Calculated properties

| crystal | symmetry | case | theory | remark | result | measured |
|---|---|---|---|---|---|---|
| tetragonal AlNbRh2 | P4/mmm, No. 123 | (110) surface plane, 4.1 Å thick layer | TM | - | vacuum work function 4.5 eV | - |
| tetragonal CuGa2MnRh4 | P4/mmm, No. 123 | - | r²SCAN | - | net magnetic moment μ 0.0 Bohr magnetons per atom | - |
| V/Si(100) interface | - | - | r²SCAN | - | specific interfacial energy 0.128 J/m^2 | - |
| triclinic Mo2O7Sr | P1, No. 1 | - | r²SCAN | - | calculated density 4.48 g/cm^3; energy above the convex hull of competing phases 17 meV atom⁻¹; cohesive energy per atom 5.77 eV/atom | - |
| antiperovskite InNTi3 | - | - | GGA-PBEsol | - | volume per atom 14 A^3/atom | - |
| orthorhombic BaCuS3Sc | Cmcm, No. 63 | point defect V_S, 8f site, fractional coordinates 0, 0.37, 0.55 | DD-RSH-CAM | further charges may be stable | (+2/+1) charge transition level above the VBM 1.42 eV; (+2/+1) charge transition level below the CBM 0.83 eV; (+1/0) charge transition level above the VBM 1.73 eV; (+1/0) charge transition level below the CBM 0.51 eV | - |
| rock-salt NaF | Fm-3m | - | optB86b-vdW | without LO-TO splitting | highest optical phonon frequency at Γ 248 cm⁻¹ | highest zone-centre phonon 250.5 cm⁻¹ |
| tetragonal CoMnZn2 | I4/mmm, No. 139 | - | r²SCAN | elastically unstable | elastic stiffness constant C11 140 GPa; elastic stiffness constant C12 174 GPa; elastic stiffness constant C13 92.2 GPa; elastic stiffness constant C33 186 GPa; elastic stiffness constant C44 93.5 GPa; elastic stiffness constant C66 125 GPa | - |